Calculated properties

Q: What does DFT (r2SCAN) give for Hf2TiAlN [P4/mmm]?
A: The absorption cross section per particle volume (C_abs/V) for a small sphere immersed in water, 400 to 700 nm is 11 μm²/μm³ and the absorption cross section per particle volume (C_abs/V) for a small sphere immersed in water, 700 to 1350 nm is 6.0 μm²/μm³.

Q: What does r²SCAN+rVV10 give for K8CaTe6 [I-42m]?
A: The unscreened Drude plasma frequency ħω_p is 2.13 eV, the smallest principal Drude plasma energy ħω_p is 0.26 eV, the lowest bulk plasmon energy is 1.88 eV, the width of the transparency window above the plasmon is 1.80 eV, the solar-weighted absorptance of an optically thick sample is 74 % and the visible light transmission (VLT) through a 10 nm film is 97 %.

Task: estimate the ab initio molecular dynamics (r²SCAN, at a learned potential's melting point) result for LaAu3Al4 [P4/mmm] (temperature: melting, phases: both) (remark: with its light atoms made heavier).
Answer: average atomic diffusion coefficient in the melt at the calculated melting point (AIMD) 1.1 10⁻⁵ cm²/s

Task: estimate the HSE06 + spin-orbit coupling result for electrons in Rb2Te5 [C2/m].
Answer: thermoelectric power at room temperature and a carrier density of 1e+18 cm⁻³ -521 μV K⁻¹, thermoelectric power at room temperature and a carrier density of 1e+19 cm⁻³ -328 μV K⁻¹, thermoelectric power at room temperature and a carrier density of 1e+20 cm⁻³ -162 μV K⁻¹ and thermoelectric power at room temperature and a carrier density of 1e+21 cm⁻³ -40 μV K⁻¹

Task: estimate the DFT (r2SCAN) result for ZrRuCoP2 [I-4m2].
Answer: formation energy per atom -0.88 eV atom⁻¹

Task: estimate the DFT (r2SCAN) result for nisbite (nickel diantimonide).
Answer: net magnetic moment μ 0.00 μ_B/atom

Task: estimate the DFT (r2SCAN) result for IrSn4 [Ccce] (+2% uniaxial strain along [001]) (remark: doubtful).
Answer: density of states within about 0.2 eV of the Fermi energy 0.385 states/eV per atom and E(ε) − E(0) 3.778 meV per atom

Task: estimate the r²SCAN+U result for Tl4Ca8FeTiNb10O39 [P1] (remark: the magnetic order is undecided).
Answer: net magnetic moment μ 0.06 μ_B/atom

Task: estimate the DFT (PBEsol) result for Sb substituting for S (site 2 of 3) in Y3CuSiS7 [P63] (1 in 14) (remark: doubtful).
Answer: total spin moment per cell 0.377 Bohr magnetons and maximum spin magnetic moment on a single atom 0.072 Bohr magnetons

Task: estimate the PET-OMat-S (machine-learned potential) result for LaTlSeTe [R3m].
Answer: average volume per atom 35.6 Å³/atom

Q: What does DFT (r2SCAN) give for NbNi2Pd3 [Cmmm]?
A: The bare plasma frequency ωpl is 3.53 eV, the root-mean-square Fermi velocity is 3.00 ×10⁵ m/s, the λ × ρ0 is 13.9 ×10⁻¹⁶ Ω m², the smallest intraband plasma frequency is 2.59 eV, the largest principal plasma frequency is 4.00 eV and the ρ0λ along the best axis is 11.5 ×10⁻¹⁶ Ω m².

Q: What does DFT (r2SCAN) give for SrIrGe [P-6m2]?
A: The reflectance at 450 nm is 50 %, the reflectance at 550 nm is 51 %, the reflectance at 633 nm is 52 % and the reflectance at 650 nm is 52 %.

Q: What does hybrid DFT (HSE06) give for C on Si's site next to interstitial O in alpha-quartz SiO2 [P3221]?
A: The μ_spin(q = +1) is 1 Bohr magnetons and the μ_spin(q = 0) is 0 Bohr magnetons.

Task: estimate the r²SCAN+rVV10 result for BaPd2Bi2 [P21/m].
Answer: worst-axis resistivity scaling figure of merit ρ0 × λ 47.5 ×10⁻¹⁶ Ω m²

Q: What does HSE06 + spin-orbit coupling give for electrons as charge carriers in molybdenum sulfoselenide [P-3m1]?
A: The thermoelectric power at 600 K and a carrier density of 1e+18 cm⁻³ is -703 μV K⁻¹, the thermoelectric power at 600 K and a carrier density of 1e+19 cm⁻³ is -505 μV K⁻¹, the thermoelectric power at 600 K and a carrier density of 1e+20 cm⁻³ is -310 μV K⁻¹ and the thermoelectric power at 600 K and a carrier density of 1e+21 cm⁻³ is -138 μV K⁻¹.

Task: estimate the vdW-DF3-opt2 result for L12 ScRh3.
Answer: net magnetic moment μ 0.00 μ_B/atom

Q: What does DFT (r2SCAN) give for NbPt9In2 [P4/mmm]?
A: The bulk modulus B is 231 GPa.

Task: estimate the DFT (r2SCAN) result for the neutral point defect V_{Mg} (site 1 of 3) in Mg5NiO6 [C2/m] (36-atom cell).
Answer: calculated max. energy gap near EF 1.887 eV and calculated energy gap between occupied and unoccupied states 0.000 eV

Task: estimate the r²SCAN+rVV10 result for rhombohedral Te4O9(0001)/orthorhombic ruthenium diantimonide (110).
Answer: work of separation 0.33 J/m², shortest interatomic distance across the interface 2.87 Å and interface dipole (ID) -0.17 eV

Q: What does DFT (r2SCAN) give for α-ThSi2-type calcium disilicide?
A: The bare plasma frequency ωpl is 4.08 eV, the root-mean-square Fermi velocity is 7.12 ×10⁵ m/s, the λ × ρ0 is 22.0 ×10⁻¹⁶ Ω m², the smallest intraband plasma frequency is 3.17 eV, the largest principal plasma frequency is 4.46 eV and the ρ0λ along the best axis is 19.2 ×10⁻¹⁶ Ω m².

Q: What does r²SCAN+rVV10 give for BaHfSe3 [P-1]?
A: The K/μ is 2.64, the longitudinal sound velocity vL is 3.01 km/s, the transverse speed of sound is 1.51 km/s, the mean acoustic wave velocity is 1.69 km/s, the Debye temperature is 165 K and the minimum lattice contribution to the thermal conductivity is 0.36 W/(m·K).

Q: What does HSE06 + spin-orbit coupling give for delafossite silver indium oxide [R-3m]?
A: The undoped thermopower S at 900 K with relaxation time inversely proportional to the DOS is -858 μV K⁻¹.

Task: estimate the r²SCAN+rVV10 with HSE06 band edges result for cubic TiRu(110) on orthorhombic Si2CN4(100) (remark: this method failed a lab check: a barrier's change between two metals on one substrate).
Answer: Schottky barrier height for electrons 2.96 eV and Schottky barrier height for holes 2.81 eV

Q: What does hybrid DFT (HSE06) give for SrCa2In2N4 [C2/m]?
A: The formation energy per atom is -0.45 eV atom⁻¹.

Q: What does r²SCAN+U give for CaVP2O7 [P-1] (at 600 K)?
A: The lattice contribution to the thermal conductivity parallel to a is 1.7 W/(m·K), the κL along b is 2.2 W/(m·K) and the lattice thermal conductivity κl in the c direction is 1.8 W/(m·K).

Task: estimate the r²SCAN+rVV10 result for Rb3USb3Se8 [R-3m].
Answer: zz component of the Rb electric-field-gradient tensor in its principal axis system -4.93 ×10²¹ V/m², EFG asymmetry (Rb) 0.46, magnitude of CQ(Rb) 15.9 MHz, max. NQR freq. (Rb) 8.24 MHz, zz component of the Sb electric-field-gradient tensor in its principal axis system 3.72 ×10²¹ V/m² and EFG asymmetry (Sb) 0.83

Q: What does DFT (r2SCAN) give for Y3HfIr4 [P4/mmm]?
A: The elongation of the Wulff shape is 1.01, the flatness of the crystal's equilibrium form is 1, the proportion of the equilibrium particle surface occupied by the dominant facet type is 51 %, the ⟨γ⟩_Wulff is 1.597 J/m², the nanoparticle formation energy (size 5 nm) is -0.663 eV atom⁻¹ and the particle sphericity from the Wulff construction is 0.94.

Q: What does DFT (LDA) give for CuGaSeTe [I212121] (remark: doubtful: the gap is so narrow that the bands may be crossed or inverted)?
A: The calculated band gap is 0.03 eV.
When CuGaSeTe (I-42d) is measured, the band gap is 1.5 eV (film, optical transmittance and reflectance).

Q: What does r²SCAN+rVV10 give for BaAu2SnS4 [I222] (at 300 K)?
A: The median speed of the phonons responsible for heat conduction along the easiest heat-flow direction is 1.0 km/s and the median lifetime of heat-carrying phonons along the direction of highest thermal conductivity is 11 ps.

Task: estimate the DFT (r2SCAN) result for TiSnF6 [Fm-3m].
Answer: band-gap shift per unit pressure -169 meV/GPa, calculated ∂Eg/∂(ln V) 9.43 eV, calculated V(∂Eg^dir/∂V) 9.43 eV and K 55.9 GPa

Q: What does DFT (r2SCAN) give for Hf4TlInC2 [P-6m2]?
A: The zz component of the C electric-field-gradient tensor in its principal axis system is 0.21 ×10²¹ V/m² and the EFG asymmetry (C) is 0.00.

Q: What does DFT (r2SCAN) give for CsAg5S3 [Pmma]?
A: The average volume per atom is 24.0 Å³/atom.